First-principles data

We ran r2SCAN+rVV10 on B6H10N6 (C2/c, monoclinic) and found that its splitting of the top two valence bands is 0.31 eV.
When HgPb4S3Se2 (R3m, rhombohedral) is calculated with AM05, the cell volume per atom is 25.7 Å³ per atom.
We ran HSE06 on C12H10CuIN4 (P-1, triclinic) and found that its calculated electronic band gap is 3.34 eV.
We ran DD-RSH-CAM on Mg_i in F2Mg2O3Se (Pnma, orthorhombic) (remark: further charges may be stable) and found that its charge-state transition level (2+/0) referenced to the VBM is 5.03 eV and its charge-state transition level (2+/0) under the CBM is 4.10 eV.
We ran r2SCAN on hafnium titanate (I41md, tetragonal) and found that its crystallographic density D_x is 7.032 g/cm3, its average nearest-neighbour interatomic distance is 1.972 Å, its lattice constant a is 6.667 Å, its unit-cell parameter c is 6.171 Å and its average nearest-neighbor distance around Ti (CN = 6) is 1.981 Å. Experimentally, HfTiO4 (Pbcn) has a density of 7.21 g/cm³.
When F6IrPd (R-3, rhombohedral) is calculated with r2SCAN, the C15 is -4.8 GPa.
We ran r2SCAN+U on O9V4 (C2/m, monoclinic) and found that its bulk modulus is 55 GPa.
When Pnma PtSi(101) on I4/mcm TiSb2(101) is calculated with r2SCAN+rVV10, the ideal work of separation (W_sep) is 2.04 J/m^2, the shortest nearest-neighbour distance across the interface is 2.54 Å and the work function difference (PtSi minus TiSb2) is 0.75 eV.
We ran r2SCAN on Bi2Mg4Ni (I4/mcm, tetragonal) and found that its absorption cross section per unit volume of a small sphere in water from 400 to 700 nm is 16 μm²/μm³ and its absorption cross section per unit volume of a small sphere in water from 700 to 1350 nm is 4.1 μm²/μm³.
We ran r2SCAN on lutetium hydride oxide (F-43m, cubic) and found that its Lu–H nearest-neighbor distance is 2.23 Å and its Lu–O nearest-neighbor distance is 2.23 Å.
When the GeHg2O4 (100) surface (Fddd, orthorhombic) (terminated by 2 O over Hg2Ge) is calculated with r2SCAN, the vertical relaxation of surface oxygen (negative towards the centre of the slab) is 0.59 Å.
We ran r2SCAN+rVV10 on As6HfPu2Sr3 (C2/m, monoclinic) and found that its magnetic moment per atom is 0.00 μB/atom.
When TaB on Ge(111) is calculated with r2SCAN with HSE06 band edges (remark: this method failed its lab check), the barrier height Φ_Bn is 0.73 eV and the barrier height Φ_Bp is -0.08 eV.
We ran r2SCAN on HfSe4Zr2 (C2/m, monoclinic) and found that its bulk modulus is 80 GPa.
When AcCa3O12Ti4 (Pm, monoclinic) is calculated with HSE06, the calculated single-spin-channel band gap is 4.36 eV.
When burnt lime is calculated with revPBE+D3, the C33 is 227 GPa, the C44 is 74.0 GPa and the C66 is 74.0 GPa. In experiments on it, the C44 is 80.6 GPa (lime, single crystal, 298 K).
We ran r2SCAN on CuSc3Te2Zr3 (P-62m, hexagonal) and found that its absorption cross section per unit volume of a small sphere in water from 400 to 700 nm is 16 μm²/μm³ and its absorption cross section per unit volume of a small sphere in water from 700 to 1350 nm is 4.3 μm²/μm³.
We ran r2SCAN on RaLaFe2O5 (Pbam) and found that its highest magnetic moment on any atom is 3.43 Bohr magnetons, its magnetic polarization J is 0.00 T and its energetic preference for ferromagnetism over the lowest-lying alternative ordering is -164 meV per magnetic atom.
We ran r2SCAN on Ti2TaNbNi2Al10 (I4/mmm) and found that its C13 is 75.48 GPa, its C33 is 231.4 GPa, its C44 is 94.65 GPa, its maximum spin magnetic moment on a single atom is 0.593 Bohr magnetons, its Poisson's ratio ν_H in the Hill approximation is 0.243 and its longitudinal sound velocity v_l (polycrystalline) is 6.831 km/s.
We ran r2SCAN+rVV10 on HoN3O9 (P21/c, monoclinic) and found that its in-plane conduction-band effective mass is 2.9 m0, its density of states effective mass for electrons is 3.6 m0, its effective density of states at the conduction band edge at room temperature is 1.7e+20 cm^-3, its energy separation between the two lowest conduction bands is 0.06 eV, its hole eff. mass is 12 m0 and its in-plane hole mass is 9.2 m0.
We ran r2SCAN+rVV10 on bismuth diselenide (C2/m, monoclinic) (remark: without LO-TO splitting) and found that its ω_max(Γ) is 266 cm^-1.
We ran G0W0+BSE on Pb2ZrTiO6 (P4/mmm) and found that its reflectance R at λ = 589 nm is 20.30 % and its refractive index at 589 nm is 2.640. Experiment gives PbZr0.5Ti0.5O3 (alloy, P4mm) a refractive index of 2.54 (film, ellipsometry at 633 nm).
We ran r2SCAN with HSE06 band edges on Mg_i in t-zirconium(IV) oxide (remark: further charges may be stable) and found that its ZPL energy for hole capture by the +1 charge state is 5.02 eV, its Franck–Condon relaxation energy on hole trapping by the +1 charge state is 0.91 eV, its average phonon energy for hole capture in charge state +1 is 68 meV, its lower bound on the HR factor for hole capture at charge +1 is 13.4, its classical nonradiative hole-trapping barrier (defect charge +1 before capture) is 4.63 eV and its E_em (radiative h⁺ capture, initial charge +1) is 4.11 eV.
When Cs2S3SeSn2Sr (Cm, monoclinic) is calculated with PET-MAD-S 1.6 (machine-learned potential), the isotropic shear modulus μ (Hill approximation) is 10.39 GPa, the VRH Young's modulus is 26.80 GPa, the frequency of the highest optical mode at Γ in the computed cell is 276.4 cm^-1, the Cs2SrSn2Se4–Cs2SrSn2S4 mixing energy (C2/m endmembers as reference) is -1.089 meV atom⁻¹, the Poisson's ratio ν_H in the Hill approximation is 0.290 and the longitudinal sound velocity v_l (polycrystalline) is 2.879 km/s.